Simulation summary

* ZnCdSn2Sb4 (#82): PET-OMat-S (machine-learned potential) lowest Γ-point phonon frequency excluding acoustic modes (imaginary reported as negative) 36.61 cm⁻¹
* La12InSi6 (#204): r²SCAN K0 41 GPa
* NiSbS3 (#12): r2SCAN+rVV10 exfoliation energy (E_exf) 26.6 meV/Å², non-dispersion part of the exfoliation energy 9.54 meV/Å²
* Sc4Ir3Ag (#166): r²SCAN unscreened Drude plasma energy 4.54 eV, energy of the lowest-lying plasmon 12.76 eV, plasmonic quality factor −ε1/ε2 at 633 nm 0.50, solar absorptance αs (opaque) 40 %, daylight transmittance of a 10 nm film 40 %, width of the hyperbolic region 0.00 eV
* C12H8Cu3N14O6 (#2): r2SCAN+rVV10 me* 21.00 mₑ
* LaMgPt4Al2 (#166): r²SCAN 5d-projected electron count per La site in the occupied bands 2.0, occupied La 5d band center relative to the Fermi level -2.33 eV, 4f-projected electron count per La site in the occupied bands 0.2, occupied La 4f band center relative to the Fermi level -1.89 eV, 5d-projected electron count per Pt site in the occupied bands 9.1, occupied Pt 5d band center relative to the Fermi level -3.62 eV
* SrRhO3 (#140): r²SCAN worst-axis resistivity scaling figure of merit ρ0 × λ 38.4 ×10⁻¹⁶ Ω m², transport spin polarisation -80 %
* chalcopyrite zinc silicon arsenide (#122), P = 2 GPa: B3PW91 calculated lowest direct bandgap 2.188 eV [experiment: ZnSiAs2 (chalcopyrite, I-42d) at ambient pressure: smallest direct gap = 2.12 eV (300 K, A transition, pseudodirect material)]
* BaAlSn3 (#107): r²SCAN color coordinate L* 81, colour parameter a* 0.00, CIELAB b* -4, C* 4
* Ba6Bi2PN (P21/c): r2SCAN+rVV10 shifted to the HSE06 gap long-wavelength limit of the optical refractive index n∞ 2.91, optical dielectric constant 8.48, real refractive index (589 nm) 3.89, birefringence Δn at long wavelengths 0.056, Δn(589 nm) 0.213, photon energy at which the direct absorption coefficient reaches 1 μm⁻¹ 1.53 eV
* layered perovskite Ca3Ti2O7, Mn_Ti: r2SCAN, against HSE06's band edges EC − ED 3.28 eV, acceptor ionization energy ΔEA from the valence band edge 3.17 eV, depth of the defect's deepest level from the nearer band edge 0.89 eV
* SrMo2O2(P2O7)2 (#14), at 600 kelvin: r2SCAN+U lattice thermal conductivity 1.1 W/(m·K), lattice contribution to thermal conductivity in the isotopically pure limit 1.1 W/(m·K), lattice thermal conductivity at a crystallite size of 100 nm 1.1 W/(m·K), lattice thermal diffusivity 0.41 mm²/s, isochoric volumetric heat capacity 2.78 MJ/(m³ K), heat-capacity-weighted phonon–phonon linewidth in per cent of frequency 5.7
* Zn2MoO4(SeO3) (#4), (001)-oriented surface, outermost layer ZnO, subsurface O, from the bulk band edges: HSE06 valence band maximum below the vacuum level 8.7 eV
* NbMnGa2 (#123): r²SCAN optical dielectric constant (real part, 633 nm) -1.3, imaginary part of the relative permittivity at 633 nm 22
* Na2Ta4O11 (#167), structure from r2SCAN relaxation: PBE0 calculated minimum direct band gap 5.94 eV [experiment: smallest direct gap = 4.5 eV (powder, UV-vis diffuse reflectance)]
* Ba2LaTaO6(001) (#12), outermost layer a half layer of La, subsurface O: r²SCAN E_surf 1.3 J/m^2
* indium(III) phosphide, Si_i: r2SCAN+rVV10 with HSE06 band edges ε(2+/0) − Ev 1.19 eV, Ec − ε(2+/0) 0.22 eV
* BaPuO4(OH)·H2O (#2): r²SCAN valence-band separation Ev1 − Ev2 within the VBM spin channel 0.01 eV, magnitude of the VBM offset between spin channels 0.00 eV
* TiNbMo2O6 (#146): HSE06 maximum atom-resolved spin moment 2.005 μ_B
* Sm2FeN3 (#71): r²SCAN (remark: 4f levels left out) energy above the convex hull 0.0 meV per atom, D_calc 8.18 g cm⁻³, non-4f contribution to the total magnetic moment 0.00 μB per formula unit
* Ag2Al2TeSe3 (C2), (110) surface, ending in Ag over Se and, on the other side, ending in Se over Al: r2SCAN+rVV10 average surface energy of the two slab faces 0.53 J/m^2, mean surface stress (fxx + fyy)/2 (tension positive) -0.1 N/m
* Sc2IrGa (Fm-3m): r²SCAN atomic volume 18 Å^3/atom
* CaYPdAg (#216): r²SCAN orbital-resolved DOS at EF for Ca 3d (eV⁻¹ per Ca atom) 0.41, orbital-resolved DOS at EF for Y 4d (eV⁻¹ per Y atom) 1.07, orbital-resolved DOS at EF for Pd 4d (eV⁻¹ per Pd atom) 0.15, orbital-resolved DOS at EF for Ag 4d (eV⁻¹ per Ag atom) 0.048
* Te3SeO8 (C2): PBEsol εs 41